- 2H-SiC in P63mc, +2.25% shear strain between [0001] and [11-20]: PBEsol lowest optical phonon at the zone centre (negative if imaginary) 255.7 cm⁻¹, mean lattice thermal conductivity at 300 K 477.1 W/(m K), lattice thermal conductivity across the c axis at 300 K 497.0 W/(m K), lattice thermal conductivity along the c axis at 300 K 437.2 W/(m K), mean lattice thermal conductivity at 300 K with a single isotope of each element 537.0 W/(m K) [lab value: SiC (6H, P63mc): thermal conductivity = 4.9 W/(cm K) (single crystal, in the basal plane, 300 K, n-type, N impurity 1e17 per cm3, longitudinal heat flow); unstrained SiC (4H, P63mc): thermal conductivity = 345 W/(m K) (single crystal, along c, 300 K, semi-insulating); unstrained SiC (6H, P63mc): thermal conductivity = 4.9 W/(cm K) (300 K)]
- 1T-ZrS₂: r2SCAN+rVV10 (remark: without LO-TO splitting) highest zone-center phonon 328 cm-1 [lab value: highest zone-centre phonon = 334 cm⁻¹ (1T trigonal, 300 K, micro-Raman spectroscopy)]
- Mg2ZnP2 in P-3m1: r2SCAN density 3.19 g/cm³, energy above competing phases 34 meV/atom, cohesive energy 2.95 eV/atom
- Fe₂BeSi in Fm-3m, cubic, non-spin-polarized: r2SCAN density 6.50 g/cm³, cohesive energy 4.58 eV/atom, states at Fermi level 1.062 per eV per atom
- RhCuAl2 in P4/mmm: PBEsol lowest optical phonon at the zone centre (negative if imaginary) 133.2 cm⁻¹, resistivity from phonons at 300 K (in the basal plane) 11.34 μΩ cm, resistivity from phonons at 300 K (along c) 8.823 μΩ cm, electron-phonon coupling constant λ 0.420, electrons' mean free path at 300 K 16.44 nm
- TlSe-type In₀.₅Ga₀.₅Te in I4/mcm, tetragonal: r2SCAN+rVV10 formation energy -0.3 eV/atom
- Na₂CaHfO₄ in C2, monoclinic: r2SCAN formation energy -2.9 eV/atom
- CsUS₃ in P6₃/mmc, hexagonal: r2SCAN+rVV10 largest atomic moment 1.16 μB, magnetisation 0.00 T, lead of parallel spins over the best other order -4.4 meV per magnetic atom